{"formula": "Al₄Ga₃GeSr₂", "sg": "No. 115", "xc": "r²SCAN", "volume [Å³ per atom]": 21.4}
{"formula": "IrMo₃N", "sg": "No. 221", "xc": "r²SCAN", "volume [Å³ per atom]": 13.5}
{"formula": "Hf₂In₆Li₆Ni₈Pb₂TiZr₅", "sg": "No. 160", "xc": "HSE", "volume [Å³ per atom]": 16.2}
{"formula": "Cs2PuO4", "sg": "I4/mmm", "xc": "r²SCAN", "volume [Å³ per atom]": 20.4}
{"formula": "Al₃GaNP₃", "sg": "No. 25", "xc": "GGA-PBEsol", "volume [Å³ per atom]": 17.3}
{"formula": "Ta2NbWRu2", "sg": "Cmmm", "case": "-1.5% uniaxial strain along [001]", "xc": "PET-OMAD-S (machine-learned potential)", "volume [Å³ per atom]": 15.8}
{"formula": "iridium diboride", "sg": "No. 59", "xc": "rSCAN", "volume [Å³ per atom]": 9.6}
{"formula": "CaMo₆S₈", "sg": "No. 2", "xc": "r²SCAN", "volume [Å³ per atom]": 18.8}
{"formula": "AgAuSe₂", "sg": "No. 14", "xc": "r²SCAN", "volume [Å³ per atom]": 22.9}
{"formula": "thallium hexafluoroarsenate", "sg": "No. 148", "xc": "r²SCAN", "volume [Å³ per atom]": 15.2}
{"formula": "Ag₂BaMgO₈V₂", "sg": "No. 147", "xc": "r²SCAN", "volume [Å³ per atom]": 13.5}
{"formula": "Cs2CuBr2Cl2", "sg": "Cmce", "xc": "r²SCAN+U+rVV10", "volume [Å³ per atom]": 32.8}
{"formula": "NaCa4B3N6", "sg": "Im-3m", "xc": "r²SCAN+rVV10", "volume [Å³ per atom]": 13.3}
{"formula": "AlGa₅N₄Sb₂", "sg": "No. 156", "xc": "PET-OMAD-S (machine-learned potential)", "volume [Å³ per atom]": 15.7}
{"formula": "MnGeSe4", "sg": "C2/m", "case": "spins alternating (001) planes", "xc": "r²SCAN+rVV10", "volume [Å³ per atom]": 22.0}
{"formula": "Ca2CoCuO4", "sg": "Immm", "case": "Immm order with 50% unlike pairs", "xc": "GGA-PBEsol", "volume [Å³ per atom]": 11.9}
{"formula": "BiO₅RuSi", "sg": "No. 15", "xc": "r²SCAN", "volume [Å³ per atom]": 12.0}
{"formula": "CaMgTe₂", "sg": "No. 122", "xc": "HSE06+D3", "volume [Å³ per atom]": 31.6}
{"formula": "BaFe₂O₆Ti", "sg": "No. 160", "xc": "r²SCAN+U", "volume [Å³ per atom]": 11.9}
{"formula": "RuFeP2", "sg": "P21/m", "case": "-0.5% biaxial strain in the (001) plane", "xc": "GGA-PBEsol", "volume [Å³ per atom]": 12.0}
{"formula": "Sr-åkermanite (strontium magnesium disilicate)", "xc": "r²SCAN+rVV10", "volume [Å³ per atom]": 13.7, "expt.": "volume = 13.81 Å³/atom (293 K, diffraction)"}
{"formula": "PdSSb", "sg": "No. 29", "xc": "r²SCAN", "volume [Å³ per atom]": 20.3}
{"formula": "tetragonal platinum(II) sulfide", "case": "at 9 GPa", "xc": "r²SCAN", "volume [Å³ per atom]": 17.6, "expt.": "PtS (P42/mmc) at ambient pressure: volume = 18.36 Å³/atom (diffraction)"}
{"formula": "O₁₀SnTaZr₃", "sg": "No. 160", "xc": "MACE-MPA-0 (machine-learned potential)", "volume [Å³ per atom]": 11.5}
{"formula": "IrPTe", "sg": "No. 198", "xc": "LAK", "volume [Å³ per atom]": 19.1}
{"formula": "GaN₃Sc₂", "sg": "No. 139", "xc": "PET-OMAD-S (machine-learned potential)", "volume [Å³ per atom]": 10.7}
{"formula": "Heusler Co₂GaMn", "xc": "r²SCAN", "volume [Å³ per atom]": 11.4}
{"formula": "CsLiSe₃Th", "sg": "No. 63", "xc": "r²SCAN+rVV10", "volume [Å³ per atom]": 31.1}
{"formula": "CaCuSrTe₃", "sg": "No. 63", "xc": "r²SCAN+rVV10", "volume [Å³ per atom]": 29.8}
{"formula": "GaIn₂La₂", "sg": "No. 12", "xc": "r²SCAN", "volume [Å³ per atom]": 29.2}
{"formula": "Ba₂MgSr", "sg": "No. 123", "xc": "WC", "volume [Å³ per atom]": 47.9}
{"formula": "RhRuTa₂", "sg": "No. 139", "xc": "r²SCAN", "volume [Å³ per atom]": 15.7}